DFT results

Mg2TiO2(BO3) (Pbam) | r2SCAN (remark: without scattering by spins) | lattice thermal conductivity along a at 300 K by the Boltzmann equation in r2SCAN 8.46 W/(m K) | lattice thermal conductivity along b at 300 K by the Boltzmann equation in r2SCAN 9.76 W/(m K) | lattice thermal conductivity along c at 300 K by the Boltzmann equation in r2SCAN 23.39 W/(m K) | mean lattice thermal conductivity with one isotope of each element at 300 K by the Boltzmann equation in r2SCAN 14.33 W/(m K) | lattice thermal conductivity in its best direction at 300 K by the Boltzmann equation in r2SCAN 23.39 W/(m K)
Hf4CN (I41md) | PBEsol | bulk modulus 195 GPa
CaF2 (P42/mnm) | AM05 | calculated band gap 6.98 eV [measured: CaF2 (Fm-3m): band gap = 12.0 eV]
Sr2Ca2SbBiO (I4mm), uniaxial [001] strain of -1% | MS-PBEl | volume 29.1 Å³ per atom
C49 ZrSi2, ε = +3% along [100], all other strain components zero | PET-OMat-S (machine-learned potential) (remark: without LO-TO splitting) | top optical phonon 402 cm⁻¹
Mg3Pt2Zn2 (C2/m) | r2SCAN | nearest neighbours (Pt–Zn) 2.65 Å | nearest neighbours (Mg–Zn) 2.72 Å | nearest neighbours (Mg–Mg) 2.73 Å
Tl4CeSe4 (C2/m) | r2SCAN+rVV10 | mean Bader basin volume (Tl) 31.3 Å³ | mean Bader basin volume (Ce) 19.7 Å³ | mean Bader basin volume (Se) 32.1 Å³
In2Rh2O7 (Fd-3m) | r2SCAN | mean spins with what they induce (Rh) 1 μB
KGa3Br8 (C2/m) | r2SCAN+rVV10 | energy of formation -1.05 eV per atom
ZnGeAs2 (P-4m2), In substituting for Ge, 1 out of 8 | N12 (remark: doubtful) | density of states within about 0.4 eV of the Fermi level 0.231 states/eV per atom
SrCa4La (P4/mmm) | r2SCAN | electrons per atom (filled shells, La 5d) 2.7 | band centre from the Fermi level (filled shells, La 5d) -0.77 eV | electrons per atom (filled shells, La 4f) 0.1 | band centre from the Fermi level (filled shells, La 4f) -0.41 eV
La2MgMnO6(10-14) surface (R-3) | r2SCAN+U | surface ionization energy 6.23 eV
Pd2HfGa (P63/mmc) | r2SCAN | colour CIELAB (L*) 65 | colour CIELAB (a*) -2 | colour CIELAB (b*) -13 | colour CIELAB (C*) 13
KZnN (P63/mmc) | HSE06 | calculated band gap 0.78 eV
TiFe4Ni15 (P4/mmm) | r2SCAN | net moment 1.08 μB per atom
UPH (P-6m2) | r2SCAN | magnetisation 0.49 T | spin polarisation at Fermi level 85 %
SrAg2Zn2 (I4/mmm) | PET-MAD-S 1.6 (machine-learned potential) | energy of formation -0.23 eV per atom
Cd3HgZn2Te6 (Cm) | PET-OMat-S (machine-learned potential) | volume 34.0 Å³ per atom
Heusler Pd2MnSn | PBE | net moment 1.05 μB per atom [measured: saturation moment per atom = 1.05 μB (ground state)]
BaPd2Ga2Al (Cmcm) | r2SCAN | mean Bader basin volume (Ba) 26.3 Å³ | mean Bader basin volume (Pd) 22.5 Å³ | mean Bader basin volume (Ga) 19.4 Å³ | mean Bader basin volume (Al) 10.2 Å³
MgNb2O6 (Pbcn) | r2SCAN | density 4.97 g/cm³ | energy above competing phases -57 meV/atom | cohesive energy 6.51 eV/atom [measured: density = 5.04 g/cm³ (columbite)]
Co5Al (Cmmm) | MACE-MPA-0 (machine-learned potential) | lowest optical phonon at the zone centre (negative if imaginary) 137.3 cm⁻¹
Bi2Cd2Mn3In2Ga2Te8 (Pmm2) | r2SCAN+rVV10 (remark: the magnetic order is undecided) | net moment 0.00 μB per atom
LaCoN3 (C2/m) | r2SCAN | volume 15.7 Å³ per atom
sapphire (Al2O3), C–Cu defect pair (C_{O}–Cu_{i}) | HSE06 (remark: C_O–Cu_i(+7) may not be converged; the host may rearrange around C_O–Cu_i(+7); C_O(+4) may not be converged; a level of C_O–Cu_i may be missing) | binding energy (positive if they attract) (C_O(+4) + Cu_i(+3) → C_O–Cu_i(+7)) -1.79 eV
Sr4Zr3O10 (I4/mmm), uniaxial [100] strain of +1% | r2SCAN | mean electron mass 0.54 electron masses
Zr2CuGa3 (R-3m) | PET-OMat-S (machine-learned potential) | elastic constant C44 71.13 GPa | Poisson's ratio (Hill average) 0.232 | longitudinal speed of sound in a polycrystal 5.363 km/s | transverse speed of sound in a polycrystal 3.169 km/s | elastic Debye temperature 408.4 K
GaCl3 (R-3), pressure: 3 GPa | LDA (remark: without LO-TO splitting) | top optical phonon 333 cm⁻¹
Ir2WAl (P4/mmm) | r2SCAN | states at the Fermi level per eV per atom of its element (Ir 5d) 0.16 | states at the Fermi level per eV per atom of its element (W 5d) 0.37 | states at the Fermi level per eV per atom of its element (Al 3p) 0.054
non-crystalline B10Co58Nb16Si16 | r2SCAN (remark: a learned potential made the glass; this method failed its lab check) | vibrational thermal conductivity at 300 K 0.76 W/(m K)
BiGaO3 (P4mm), electrons | r2SCAN + SOC | Seebeck coefficient at 900 K (doping 1e+18 per cm³) -521 μV/K | Seebeck coefficient at 900 K (doping 1e+19 per cm³) -324 μV/K | Seebeck coefficient at 900 K (doping 1e+20 per cm³) -146 μV/K
Ba2GeTe2S2 (P21/m) | r2SCAN+rVV10 shifted to the HSE06 gap | refractive index at 589 nm (along b) 2.55 | refractive index at 589 nm (perpendicular to the bc plane) 2.66 | refractive index at 589 nm (along c) 3.03